Computed values

1. MnCr2VO8 in Cmmm: r2SCAN+U volume per atom 10 Å³/atom
2. elpasolite Cs2NaCeF6: r2SCAN+U volume per atom 20 Å³/atom
3. Sc3Zr in P-6m2: HISS+SOC volume per atom 25 Å³/atom
4. MnNi in P4/mmm: OFR2 volume per atom 11 Å³/atom; vs observed: volume 11.89 Å³/atom (diffraction)
5. Mg2Sc2Co in I4/mmm, tetragonal, pressurized to 8 GPa: BEEF-vdW volume per atom 18 Å³/atom
6. CsAsOF4 in P21/c, monoclinic: r2SCAN meta-GGA volume per atom 17 Å³/atom
7. Sr3TiVO7 in I4mm: r2SCAN+U volume per atom 13 Å³/atom
8. double perovskite Ba2ScSbO6: N12 volume per atom 14 Å³/atom
9. Sb6WO12 in R-3, rhombohedral: DFT (PBEsol) (remark: doubtful: two programs disagree under PBEsol) volume per atom 15 Å³/atom
10. Sr3PbO4 in Pm-3m, cubic: DFT (PBEsol) volume per atom 17 Å³/atom
11. Li2PtO3 in C2/m, +2.25% uniaxial strain along [100]: r2SCAN meta-GGA volume per atom 9 Å³/atom
12. PbCd2STe2 in Imm2, orthorhombic: r2SCAN meta-GGA volume per atom 35 Å³/atom
13. Au3Pd in Fmmm, orthorhombic: optPBE-vdW volume per atom 18 Å³/atom
14. Sc4GeSbTe2 in P2/m: r2SCAN meta-GGA volume per atom 24 Å³/atom
15. zirconium carbide in P6/mmm, hexagonal: HSE06 hybrid DFT volume per atom 13 Å³/atom; vs observed: ZrC (Fm-3m): volume 12.98 Å³/atom (298 K, diffraction)
16. C14H14Cl2ZnN2O in P-1, triclinic: r2SCAN+D3(BJ) volume per atom 11 Å³/atom; vs observed: volume 11.29 Å³/atom (293 K, diffraction)
17. Sn8GePb7 in P-4, tetragonal: r2SCAN meta-GGA volume per atom 37 Å³/atom
18. ScGa in Cmmm: r2SCAN meta-GGA volume per atom 19 Å³/atom; vs observed: ScGa (Cmcm): volume 19.98 Å³/atom (diffraction)
19. zirconia in C2/m, monoclinic: AM05 volume per atom 15 Å³/atom; vs observed: ZrO2 (P21/c): volume 11.73 Å³/atom (298 K, diffraction)
20. CsGeSbS4 in P21, monoclinic: r2SCAN+rVV10 volume per atom 29 Å³/atom
21. Li2ZnSe2 in Pmm2, orthorhombic: r2SCAN+rVV10 volume per atom 19 Å³/atom
22. Ag2B in Immm, orthorhombic, pressurized to 4 GPa: DFT (PBEsol) volume per atom 14 Å³/atom
23. EuFe4P12 in Im-3: r2SCAN meta-GGA volume per atom 14 Å³/atom
24. AgNi4Sn in F-43m, cubic: SevenNet-l3i5 (machine-learned potential) volume per atom 14 Å³/atom
25. RbHg2MnBr8 in P-1, triclinic: r2SCAN+U+rVV10 volume per atom 30 Å³/atom
26. calcium fluoroberyllate in I41/a, tetragonal: r2SCAN meta-GGA volume per atom 11 Å³/atom
27. SbN2F5 in Immm: rVV10 volume per atom 17 Å³/atom
28. Fe3Ni in P4/mmm, tetragonal: r2SCAN meta-GGA volume per atom 12 Å³/atom
29. zirconium trisulfide in P21/m, monoclinic, -2.4% (001) biaxial strain: r2SCAN+D3(BJ) volume per atom 20 Å³/atom
30. TiRh in P4/mmm: vdW-DF-cx volume per atom 14 Å³/atom; vs observed: volume 14.95 Å³/atom (diffraction)
31. Li2TlAsI6 in R-3, rhombohedral: r2SCAN meta-GGA volume per atom 38 Å³/atom
32. PdZrF6 in R-3: r2SCAN meta-GGA volume per atom 18 Å³/atom